First-principles data

Formula	Symmetry	Case	Theory	Remark	Result	measured
Na3Li	Fm-3m, No. 225	-	PBE	doubtful	mean linear thermal expansion coefficient at 300 K 51.16 10⁻⁶/K; mean Grüneisen parameter at 300 K 1.155; heat capacity at constant pressure at 300 K 103.64 J/(mol K); entropy at 298.15 K 175.44 J/(mol K)	-
AlB2-type TiB2	P6/mmm, No. 191	-	PBEsol	-	mean linear thermal expansion coefficient at 300 K 4.628 10⁻⁶/K; mean Grüneisen parameter at 300 K 1.274; heat capacity at constant pressure at 300 K 43.65 J/(mol K); entropy at 298.15 K 26.913 J/(mol K)	linear thermal expansion coefficient 8 10⁻⁶/K, heat capacity 44.3 J/(mol K) (298 K), standard entropy 28.49 J/(mol K) (AlB2 type, 298 K)
HfTi2B6	R-3m	-	PBEsol	-	mean linear thermal expansion coefficient at 300 K 4.714 10⁻⁶/K; mean Grüneisen parameter at 300 K 1.316; heat capacity at constant pressure at 300 K 136.08 J/(mol K); entropy at 298.15 K 96.75 J/(mol K)	-
rock salt NaI	-	-	PET-OMAD-S (machine-learned potential)	-	mean linear thermal expansion coefficient at 300 K 44.43 10⁻⁶/K; mean Grüneisen parameter at 300 K 1.692; heat capacity at constant pressure at 300 K 52.32 J/(mol K); entropy at 298.15 K 99.28 J/(mol K)	linear thermal expansion coefficient 45 10⁻⁶/K (300 K), Grüneisen parameter 1.71 (high-temperature limit, thermal expansion data), heat capacity 52.1 J/(mol K) (298 K), standard entropy 98.5 J/(mol K) (298 K)
B2 RhAl	-	-	PBE	-	mean linear thermal expansion coefficient at 300 K 9.477 10⁻⁶/K; mean Grüneisen parameter at 300 K 2.005; heat capacity at constant pressure at 300 K 46.00 J/(mol K); entropy at 298.15 K 52.30 J/(mol K)	-
AlB2-type TaB2	-	-	PBEsol	-	mean linear thermal expansion coefficient at 300 K 6.068 10⁻⁶/K; mean Grüneisen parameter at 300 K 1.906; heat capacity at constant pressure at 300 K 50.34 J/(mol K); entropy at 298.15 K 47.58 J/(mol K)	linear thermal expansion coefficient 8.5 10⁻⁶/K, heat capacity 11.5 cal/(mol K), standard entropy 44.4 J/(mol K) (298 K)
rock salt ZrB	-	-	PET-OMAD-S (machine-learned potential)	-	mean linear thermal expansion coefficient at 300 K 7.523 10⁻⁶/K; mean Grüneisen parameter at 300 K 1.339; heat capacity at constant pressure at 300 K 40.06 J/(mol K); entropy at 298.15 K 39.44 J/(mol K)	-
GaP	-	-	PET-OMAD-S (machine-learned potential)	-	mean linear thermal expansion coefficient at 300 K 4.875 10⁻⁶/K; mean Grüneisen parameter at 300 K 0.634; heat capacity at constant pressure at 300 K 44.02 J/(mol K); entropy at 298.15 K 54.10 J/(mol K)	linear thermal expansion coefficient 5.3 10⁻⁶/K (zincblende, 300 K), Grüneisen parameter 0.76 (high-temperature value, thermal expansion), heat capacity 43.8 J/(mol K) (cubic), standard entropy 52.33 J/(mol K) (298 K)
Na5Li3Te4	P-43m, No. 215	-	PET-OMAD-S (machine-learned potential)	-	mean linear thermal expansion coefficient at 300 K 28.23 10⁻⁶/K; mean Grüneisen parameter at 300 K 1.298; heat capacity at constant pressure at 300 K 295.3 J/(mol K); entropy at 298.15 K 465.5 J/(mol K)	-
AlB3N4	P-43m, No. 215	-	PET-OMAD-S (machine-learned potential)	-	mean linear thermal expansion coefficient at 300 K 2.780 10⁻⁶/K; mean Grüneisen parameter at 300 K 0.954; heat capacity at constant pressure at 300 K 89.44 J/(mol K); entropy at 298.15 K 45.576 J/(mol K)	-
In4SbAs3	P-43m	-	PBEsol	-	mean linear thermal expansion coefficient at 300 K 5.297 10⁻⁶/K; mean Grüneisen parameter at 300 K 0.616; heat capacity at constant pressure at 300 K 191.84 J/(mol K); entropy at 298.15 K 325.12 J/(mol K)	-
clausthalite (PbSe)	-	-	PBEsol	-	mean linear thermal expansion coefficient at 300 K 18.26 10⁻⁶/K; mean Grüneisen parameter at 300 K 2.056; heat capacity at constant pressure at 300 K 50.78 J/(mol K); entropy at 298.15 K 100.50 J/(mol K)	linear thermal expansion coefficient 19.4 10⁻⁶/K (298 K), Grüneisen parameter 1.65 (NaCl type), heat capacity 50.2 J/(mol K) (cubic, 298 K), standard entropy 24.5 cal/(mol K) (NaCl type, 298 K)
cubic BAs	F-43m, No. 216	at 9 GPa	PBE	-	mean linear thermal expansion coefficient at 300 K 3.089 10⁻⁶/K; mean Grüneisen parameter at 300 K 0.741; heat capacity at constant pressure at 300 K 33.36 J/(mol K); entropy at 298.15 K 30.44 J/(mol K)	BAs (F-43m) at ambient pressure: heat capacity 34.98 J/(mol K) (300 K, handbook value), standard entropy 31.5 J/(mol K) (298 K); BAs (cubic, F-43m) at ambient pressure: linear thermal expansion coefficient 4.2 10⁻⁶/K, Grüneisen parameter 0.82
GaSb	-	-	PBEsol	-	mean linear thermal expansion coefficient at 300 K 6.394 10⁻⁶/K; mean Grüneisen parameter at 300 K 0.720; heat capacity at constant pressure at 300 K 47.78 J/(mol K); entropy at 298.15 K 77.30 J/(mol K)	linear thermal expansion coefficient 6.9 10⁻⁶/K (zincblende, 300 K), Grüneisen parameter 0.75 (high-temperature value, thermal expansion), heat capacity 11.6 cal/(mol K) (298 K, calorimetry), standard entropy 76.1 J/(mol K) (298 K)
NaCl-type RbBr	-	-	PET-OMAD-S (machine-learned potential)	-	mean linear thermal expansion coefficient at 300 K 43.66 10⁻⁶/K; mean Grüneisen parameter at 300 K 1.676; heat capacity at constant pressure at 300 K 52.66 J/(mol K); entropy at 298.15 K 108.86 J/(mol K)	linear thermal expansion coefficient 38.3 10⁻⁶/K (298 K), Grüneisen parameter 1.537 (rock salt, single crystal, 295 K), heat capacity 52.84 J/(mol K) (298 K), standard entropy 109.96 J/(mol K) (298 K)
zinc-blende InSb	F-43m	-	PBEsol	-	mean linear thermal expansion coefficient at 300 K 5.296 10⁻⁶/K; mean Grüneisen parameter at 300 K 0.585; heat capacity at constant pressure at 300 K 48.50 J/(mol K); entropy at 298.15 K 88.82 J/(mol K)	linear thermal expansion coefficient 5.04 10⁻⁶/K (I, single crystal, 300 K), Grüneisen parameter 0.56 (high-temperature value, thermal expansion), heat capacity 49.6 J/(mol K) (300 K, listed as cv), standard entropy 86.2 J/(mol K) (298.15 K)
Si3C5	P-43m, No. 215	-	LDA	-	mean linear thermal expansion coefficient at 300 K 2.401 10⁻⁶/K; mean Grüneisen parameter at 300 K 0.812; heat capacity at constant pressure at 300 K 99.44 J/(mol K); entropy at 298.15 K 56.840 J/(mol K)	-
Hf3ScN4	Pm-3m, No. 221	-	PBEsol	-	mean linear thermal expansion coefficient at 300 K 6.013 10⁻⁶/K; mean Grüneisen parameter at 300 K 1.741; heat capacity at constant pressure at 300 K 156.72 J/(mol K); entropy at 298.15 K 155.52 J/(mol K)	-
C16 Al2Cu	-	-	PET-OMAD-S (machine-learned potential)	-	mean linear thermal expansion coefficient at 300 K 18.21 10⁻⁶/K; thermal expansion coefficient across the c axis at 300 K 17.31 10⁻⁶/K; thermal expansion coefficient along the c axis at 300 K 20.02 10⁻⁶/K; mean Grüneisen parameter at 300 K 2.093; heat capacity at constant pressure at 300 K 71.43 J/(mol K); entropy at 298.15 K 87.72 J/(mol K)	linear thermal expansion coefficient 16.1 10⁻⁶/K, heat capacity 73.56 J/(mol K) (290 to 373 K, mean over 17-100 C)
rock salt NaF	-	-	PBEsol	-	mean linear thermal expansion coefficient at 300 K 31.92 10⁻⁶/K; mean Grüneisen parameter at 300 K 1.575; heat capacity at constant pressure at 300 K 47.22 J/(mol K); entropy at 298.15 K 51.20 J/(mol K)	linear thermal expansion coefficient 36 10⁻⁶/K (NaCl type), Grüneisen parameter 1.57 (298.15 K, thermodynamic), heat capacity 46.8 J/(mol K) (298 K), standard entropy 51.5 J/(mol K) (villiaumite, 298 K)
rock-salt SrTe	Fm-3m	-	PET-OMAD-S (machine-learned potential)	-	mean linear thermal expansion coefficient at 300 K 14.04 10⁻⁶/K; mean Grüneisen parameter at 300 K 1.233; heat capacity at constant pressure at 300 K 49.70 J/(mol K); entropy at 298.15 K 92.12 J/(mol K)	-
Y2BiAs	P4/mmm, No. 123	-	PET-OMAD-S (machine-learned potential)	-	mean linear thermal expansion coefficient at 300 K 14.78 10⁻⁶/K; mean Grüneisen parameter at 300 K 1.925; heat capacity at constant pressure at 300 K 99.04 J/(mol K); entropy at 298.15 K 159.64 J/(mol K)	-
antifluorite Li2S	Fm-3m, No. 225	-	PBE	-	mean linear thermal expansion coefficient at 300 K 23.25 10⁻⁶/K; mean Grüneisen parameter at 300 K 1.259; heat capacity at constant pressure at 300 K 64.77 J/(mol K); entropy at 298.15 K 60.75 J/(mol K)	standard entropy 61 J/(mol K) (298 K)
AlB2-type ZrB2	-	-	PBEsol	-	mean linear thermal expansion coefficient at 300 K 4.652 10⁻⁶/K; mean Grüneisen parameter at 300 K 1.328; heat capacity at constant pressure at 300 K 48.18 J/(mol K); entropy at 298.15 K 34.92 J/(mol K)	linear thermal expansion coefficient 5.9 10⁻⁶/K (300 to 1300 K), heat capacity 11.53 cal/(mol K) (single crystal, 298.15 K), standard entropy 35.9 J/(mol K) (298 K)